DFT results

We ran r2SCAN on rhombohedral CsRb2AlF6 (R-3m) and found that its energy above the ground-state hull is 39 meV per atom, its E_coh is 4.49 eV atom⁻¹ and its density ρ is 3.72 g/cc.

When the S_Se defect (site 1 of 3) in monoclinic Sc8As3Se4 (C2/m) (12.5% S) is calculated with HSE06, the density of electronic states g(E) within roughly 0.4 eV on either side of the Fermi level is 0.359 states/eV per atom.

When orthorhombic Ca2RhCuGa (010) (Imm2) (top layer Ca, then RhCuGa) is calculated with r2SCAN, the direction-averaged surface stress (tensile positive) is 1.4 N/m.

When orthorhombic C3Si2 (Imm2) is calculated with HSE06, the density of electronic states g(E) within roughly 0.2 eV on either side of the Fermi level is 0.106 states/eV per atom.

We ran r2SCAN+SOC on CaYAgSe3 (P21/m) (remark: The undoped crystal's own electrons and holes change the coefficient by 10 μV/K or more up to 10¹⁸ per cm³ at 900 K, and the second set's often at heavier doping and lower temperature too. Those values hang on the gap, and on giving electrons and holes the same relaxation time. r2SCAN usually makes a gap too narrow. HSE06 gives these bands a gap of 1.52 eV) and found that its electrical conductivity per relaxation time σ/τ of the undoped material at 600 K is 0.00017 ×10¹⁸ per Ω m s and its electrical conductivity per relaxation time σ/τ of the undoped material at 900 K is 0.0096 ×10¹⁸ per Ω m s.

When monoclinic Cs3La2DySe6 (C2/m) is calculated with r2SCAN+rVV10, the electron effective mass along b is 0.51 m_e, the m_e* (6° from [100]) is 0.52 m_e and the electron effective mass at 6° from the normal to the ab plane is 0.60 m_e.

In experiments on Cs3Bi2Br9 (P-3m1), the band gap is 2.59 eV (undoped). We ran r2SCAN+rVV10, corrected for spin-orbit coupling on Cs3Bi2Br9 perovskite and found that its calculated E_g is 1.91 eV.

We ran r2SCAN on tetragonal Ti4Fe3Ru (P4/mmm) (remark: metallic, and in good metals electrons carry most of the heat) and found that its ratio of bulk modulus to shear modulus is 1.83, its longitudinal sound velocity is 7.09 km/s, its shear sound velocity is 3.99 km/s, its average elastic wave velocity v_m is 4.44 km/s, its T_Debye is 560 K and its minimum phonon thermal conductivity is 1.5 W/mK.

We ran r2SCAN on TaRuSi (P-62m) and found that its worst-axis resistivity scaling figure of merit ρ_0 × λ is 25.6 ×10⁻¹⁶ Ω m².

When gamma-SeO2 is calculated with r2SCAN+rVV10 and r2SCAN, the wavenumber of the most intense infrared band is 509 cm⁻¹, the integrated molar absorption coefficient of the strongest IR band is 362 km/mol, the total infrared intensity is 2162 km/mol and the largest ω_LO among the polar modes is 958 cm⁻¹.

When Cr8Co (I4/mmm) is calculated with r2SCAN, the Cr 3d projected DOS at the Fermi level (states/eV per Cr atom) is 0.36 and the Co 3d projected DOS at the Fermi level (states/eV per Co atom) is 1.20.

We ran r2SCAN+U on monoclinic K2NiPd2O6 (C2/m) and found that its NN Pd–O separation is 2.02 Å, its NN Ni–O separation is 2.08 Å and its NN K–O separation is 2.66 Å.

When La4O3 (I4/mmm) (-0.5% biaxial strain in the (001) plane) is calculated with optB88-vdW, the calculated E_g is 0.00 eV.

When orthorhombic Rb2HgS2 (Pbcm) is calculated with r2SCAN+rVV10, the NN Hg–S separation is 2.32 Å and the NN Rb–S separation is 3.22 Å.

We ran r2SCAN on orthorhombic Hf3IrGa3 (Cmcm) and found that its interband contribution to ε_2 at 0.5 eV is 75, its interband contribution to ε_2 at 0.75 eV is 44, its interband contribution to ε_2 at 1 eV is 34, its interband contribution to ε_2 at 1.25 eV is 29, its interband contribution to ε_2 at 1.5 eV is 23 and its interband contribution to ε_2 at 2 eV is 18.

We ran r2SCAN on monoclinic Ag5Cl5F2 (C2/m) and found that its average Bader volume of Ag is 18.4 Å³, its average Bader volume of Cl is 25.6 Å³ and its average Bader volume of F is 14.1 Å³.

We ran HSEsol on BaTm2CuO5 (Pnma) and found that its electronic contribution to the dielectric constant is 4.24.

We ran r2SCAN on rhombohedral Sc4NiRu2 (R-3m) and found that its average volume per atom is 18.1 A^3/atom.

We ran r2SCAN on monoclinic Sc2NiSi (P2_1/m) and found that its shear modulus is 56.1 GPa, its elastic modulus (E) is 142 GPa, its Poisson's ratio σ is 0.26, its density ρ is 4.19 g/cc, its bulk modulus B is 98.3 GPa and its elastic anisotropy (universal index) is 0.84.

Experimentally, Bi2ZnB2O7 (Pba2) has a = 10.823, b = 11.016, c = 4.884 Å (293 K, diffraction, on the paper's own axes). We ran PBE+D3 on orthorhombic Bi2ZnB2O7 (Pba2) and found that its length of lattice vector a is 10.861 Å, its b lattice parameter is 11.000 Å and its unit cell dimension c is 4.923 Å.

When hexagonal La5AuGe3 (P-62m) is calculated with r2SCAN, the total spin magnetic moment with spin-orbit coupling is 1.61 μB per formula unit.

We ran HSE06 on orthorhombic Fe7C3 (Pnma) (remark: it relaxed far from the starting structure) and found that its Fe spin moment is 2.95 μ_B.

When cubic Cs2KInH6 (Fm-3m) is calculated with r2SCAN, the energy above the ground-state hull is 0.0 meV per atom, the E_coh is 2.08 eV atom⁻¹ and the density ρ is 3.68 g/cc.

We ran r2SCAN on orthorhombic V6MoAl (Amm2) and found that its elastic stiffness constant C44 is 51.7 GPa, its elastic stiffness constant C55 is 78.4 GPa and its elastic stiffness constant C66 is 22.8 GPa.

We ran r2SCAN on orthorhombic Lu2Ta3ReRu8OsSn5 (Pmm2) and found that its compression modulus is 209 GPa.

When hexagonal Nb5Si3B (P6_3/mcm) is calculated with r2SCAN, the phonon-limited resistivity at room temperature along the most conductive direction (r2SCAN, with any spin-orbit correction) is 34.97 μΩ cm.

We ran r2SCAN on monoclinic Ag2F3 (C2/c) and found that its valence-band separation E_v1 − E_v2 within the VBM spin channel is 0.06 eV.

When triclinic Y6FeBr10 (P-1) is calculated with r2SCAN+rVV10, the ΔH_f is -1.73 eV atom⁻¹.

We ran HLE17 on 2H-WTe2 (P6_3/mmc) (+1.5% uniaxial strain along [11-20], other dimensions held) (remark: doubtful) and found that its absorption edge at α = 10 μm⁻¹ is 1.196 eV.

When hexagonal Mo2Te3Se (P-6m2) is calculated with r2SCAN+rVV10, the elastic stiffness constant C11 is 142 GPa, the elastic stiffness constant C12 is 34.5 GPa, the elastic stiffness constant C13 is 11.6 GPa, the elastic stiffness constant C33 is 45.0 GPa and the elastic stiffness constant C44 is 17.3 GPa.

When orthorhombic perovskite NaNiF3 is calculated with r2SCAN+U, the ΔH_f is -2.61 eV atom⁻¹.

We ran r2SCAN+SOC on n-type carriers in orthorhombic Ca2ZnBi2 (Cmc2_1) (remark: The undoped crystal's own electrons and holes change the coefficient by 10 μV/K or more up to 10²⁰ per cm³ at 300 K, up to 10²⁰ at 600 K and up to 10²⁰ at 900 K, and the second set's often at heavier doping and lower temperature too. Those values hang on the overlap, and on giving electrons and holes the same relaxation time. r2SCAN can close a real gap. HSE06 gives these bands no gap) and found that its Seebeck coefficient at room temperature and a carrier concentration of 1e+18 cm⁻³ is -16 μV/K, its Seebeck coefficient at room temperature and a carrier concentration of 1e+19 cm⁻³ is -21 μV/K, its Seebeck coefficient at room temperature and a carrier concentration of 1e+20 cm⁻³ is -45 μV/K and its Seebeck coefficient at room temperature and a carrier concentration of 1e+21 cm⁻³ is -20 μV/K.